Simulation summary

Ce2 Se4 Sr1 [I-42d, tetragonal] by r2SCAN+rVV10 → mean Bader effective charge Q_B of Sr 1.49 e, mean Bader effective charge Q_B of Ce 1.80 e, mean Bader effective charge Q_B of Se -1.27 e
KNaB2Cl8 [R-3] by r2SCAN+rVV10 → E_above_hull 0.0 meV per atom, cohesive energy per atom 3.64 eV/atom, volumetric mass density 2.23 g/cm3
amorphous Ga20Si16Ge14S50 by r2SCAN with HSE06's shift (remark: a learned potential made the glass) → refractive index at 1550 nm 2.665
Al1 B1 N2 [Cm, monoclinic], (010) in-plane biaxial strain of +0.5% by HSE12 → computed direct band gap 4.380 eV
C₃₂H₃₀Cl₄N₄O₄ [P-1, triclinic] by r2SCAN+rVV10 → density-of-states mass of conduction electrons 4.3 m_0, effective DOS N_c (T = 300 K) 2.2e+20 cm⁻³, gap to the next-higher conduction band 0.05 eV, m_h 3.0 m_0, valence-band density-of-states effective mass 3.4 m_0, effective valence band density of states (300 K) 1.6e+20 cm⁻³
Ba4 O1 Sb2 [I4mm, tetragonal], 300 K by r2SCAN+rVV10 → κ_L along a in a single 100 nm grain 1.1 W/(m·K), κ_L along b in a single 100 nm grain 1.1 W/(m·K), lattice thermal conductivity κ_L of an individual 100 nm crystallite along the c axis 0.63 W/(m·K)
Ca1 La1 Mg1 Nb1 O6 [Cm, monoclinic] by r²SCAN → maximum polar-mode LO frequency ω_LO 775 1/cm
Ca1 Sc2 Se4 [P2/m, monoclinic] by r2SCAN+rVV10 → density-of-states mass of conduction electrons 0.79 m_0, effective DOS N_c (T = 300 K) 1.7e+19 cm⁻³, gap to the next-higher conduction band 0.95 eV, m_h 0.51 m_0, valence-band density-of-states effective mass 0.62 m_0, effective valence band density of states (300 K) 1.2e+19 cm⁻³
La1 P3 Zn3 [P6₃/m, hexagonal] by r²SCAN → elastic stiffness constant C11 72.5 GPa, elastic stiffness constant C12 39.8 GPa, elastic stiffness constant C13 49.3 GPa, elastic stiffness constant C33 196 GPa, elastic stiffness constant C44 49.9 GPa
As1 Rh2 Si1 Sr1 [I4mm, tetragonal] by r²SCAN → shortest Rh–Si distance 2.36 Å, shortest Rh–As distance 2.49 Å, shortest Sr–As distance 3.22 Å
As1 B2 K1 O6 [R-3, rhombohedral] by PBEsol (remark: doubtful) → harmonic mean of the directional hole effective masses 3.077 m_0
Ba1 F7 Mo1 [P2₁/c, monoclinic] by r2SCAN+U → effective valence band density of states (300 K) 1.3e+21 cm⁻³, separation of the two highest valence bands in the VBM spin channel 0.00 eV, ΔE to VB top of opposite spin 0.56 eV
Ge1 Mg2 O4 [Imma, orthorhombic], Al-on-Ge substitution by r2SCAN with HSE06 band edges (remark: further charges may be stable) → ZPL of the conduction-band-to-defect transition (initial charge state 0) 3.13 eV, E_rel (e⁻ capture at q = 0) 1.28 eV, average phonon energy for electron capture in charge state 0 66 meV, Huang–Rhys factor S (lower bound, electron capture, q = 0) 19.2, classical CC-diagram barrier to nonradiative electron trapping by a defect of charge 0 0.67 eV, peak photon energy emitted if electron capture by the 0 charge state is radiative 1.85 eV
Ca4 Ga1 Ni1 [C2/c, monoclinic] by r²SCAN → enthalpy of formation -0.17 eV/atom
cubic HfO₂(110)/Ag₄SiO₄(111) interface by r2SCAN+rVV10 → work of separation (WoS) 1.48 J m⁻², d_min (film–substrate) 2.05 Å, interface dipole Δ -1.00 eV
Ni2 P4 Zr9 [P4/mbm, tetragonal] by r²SCAN → phonon cutoff frequency 351 1/cm, ⟨ω_ph⟩ 197 1/cm, Debye temperature from the first moment of the phonon density of states 378 K, widest phononic band gap 62 1/cm, vibrational energy at 0 K 36.6 meV per atom, specific heat capacity at constant volume c_V (T = 298 K) 0.324 J/(g K)
Al7 Ga1 O12 [R-3, rhombohedral], Cl-on-O substitution, site (0.0, 0.16, 0.25), multiplicity 18, Wyckoff letter f by r2SCAN with HSE06 band edges → full width at half maximum of the emission band at 300 K for hole capture at charge 0 0.88 eV
Sn1 Te2 Ti6 [P-62m, hexagonal] by PBEsol → cell volume per atom 18.4 Å³/atom
Ir1 Nb2 Ta3 [Cmmm, orthorhombic] by r²SCAN → elastic stiffness constant C11 348 GPa, elastic stiffness constant C12 180 GPa, elastic stiffness constant C13 159 GPa, elastic stiffness constant C22 346 GPa, elastic stiffness constant C23 158 GPa, elastic stiffness constant C33 341 GPa
La2AlSb4 [P-4m2] by r2SCAN+rVV10 → ħω_p (intraband, unscreened) 4.05 eV, lowest unscreened intraband plasma energy over electric-field directions 1.26 eV, energy of the lowest-lying plasmon 14.24 eV, α_s (opaque sample) 52 %, luminous transmittance T_lum for a 10 nm thin film 30 %, width of the hyperbolic region 0.24 eV
In1 Pt1 [C2/m, monoclinic] by r²SCAN → enthalpy of formation -0.57 eV/atom
hexagonal Ga₂S₃ [P6₁, hexagonal], Mg-on-Ga substitution, Wyckoff position 6a (0.01, 0.33, 0) by r2SCAN with HSE06 band edges → unpaired-electron count n_unp at a net charge of +1 0.00, unpaired-electron count n_unp at a net charge of 0 1, unpaired-electron count n_unp at a net charge of -1 0.00
TaO glass (atomic ratio Ta:O = 28.6:71.4), Si-on-Ta substitution, mean across sites by HSE06 (remark: this method missed its lab check; a learned potential made the glass; only 3 of 6 sites gave a value) → ε_vert(0→-1) − E_VBM 3.04 eV, vertical defect level below E_c, charge state 0 to -1 1.80 eV, ε_vert(-3→-2) − E_VBM 2.08 eV, vertical defect level below E_c, charge state -3 to -2 2.86 eV
Y₃Al₅O₁₂(110)/LaLuO₃(001) interface by r2SCAN+rVV10 → d_min (film–substrate) 1.75 Å
Ag5 Ca1 Sc4 [P4/mmm, tetragonal] by r²SCAN → density of states at the Fermi energy 0.67 per eV per atom
monoclinic Dy2O3 [C2/m] by r²SCAN → cell volume per atom 13.7 Å³/atom; vs experimental value: Dy2O3 (Ia-3): volume 15.01 Å³/atom (diffraction)
CsRb3O4 [C2] by MACE-MPA-0 (machine-learned potential) → Hill shear modulus 8.83 GPa, Young's modulus (Voigt–Reuss–Hill average) 23.46 GPa, highest Γ-point phonon frequency of the simulation cell 767.3 1/cm, excess enthalpy over a mechanical mixture of Cmce CsO and Cmce RbO 8.485 meV per atom, polycrystalline Poisson's ratio ν (Hill average) 0.329, polycrystalline P-wave velocity 3.019 km/s
γ-H₄NI, sheet, 1L by BEEF-vdW → cleaving energy 0.22 J m⁻²
Au1 Cu1 Li8 [I4₁/a, tetragonal], (001) in-plane biaxial strain of -1% by HSE06 → density of states N(E) averaged over approximately E_F ± 0.4 eV 0.319 states/eV per atom
Ba2 Cd2 Sb4 Th1 [C2/m, monoclinic] by r2SCAN shifted to the HSE06 gap+SOC → refractive index n (λ → ∞) 3.89, clamped-ion dielectric permittivity ε(∞) 15.1, refractive index at 589 nm 4.26, long-wavelength Δn 0.202, birefringence at 589 nm 0.854, lowest photon energy with direct absorption coefficient α_dir ≥ 1 μm⁻¹ 0.48 eV
Au2 O10 Pd7 (001) surface [P-1, triclinic] by r²SCAN → surface formation energy 0.93 J m⁻²
monolayer MoSe2 on Zr(0001) by r2SCAN+rVV10 → ideal work of separation (unrelaxed) 2.430 J m⁻², interfacial separation d_int 1.973 Å, WF of the contact 4.326 eV, E_vac(with sheet) − E_vac(without sheet) 0.092 eV